DFT results

We ran HISS on BaMnSn (P4/nmm) and found that its maximum spin magnetic moment on a single atom is 4.662 Bohr magnetons. When La2ScFeO6 (P-1, no. 2) is calculated with DFT-r2SCAN (remark: not the ground state), the maximum spin magnetic moment on a single atom is 4.109 Bohr magnetons. We ran HSE06+D3 on beta-O (R-3m) (at 0.5 GPa) and found that its maximum spin magnetic moment on a single atom is 0.831 Bohr magnetons. When V2Hf2O7 (C2/m, no. 12) is calculated with DFT-HSE06, the maximum spin magnetic moment on a single atom is 1.879 Bohr magnetons. When Ba2LaRuO6 (P-1, no. 2) is calculated with DFT-PBEsol, the maximum spin magnetic moment on a single atom is 1.959 Bohr magnetons. In experiments on Ba2LaRuO6 (P-1), the ordered moment is 1.96 μB (powder, for Ru, neutron diffraction). When VGaF6 (R-3) (+1.5% biaxial strain in the (0001) plane) is calculated with TM, the maximum spin magnetic moment on a single atom is 1.830 Bohr magnetons, the E_strain is -0.125 meV atom⁻¹ and the average in-plane normal stress (+ tensile, − compressive) is 0.854 GPa. We ran DFT-r2SCAN on HgRhF6 (R-3, no. 148) and found that its maximum spin magnetic moment on a single atom is 0.643 Bohr magnetons. We ran DFT-PBEsol on RbCrVCl6 (P312, no. 149) and found that its maximum spin magnetic moment on a single atom is 3.120 Bohr magnetons.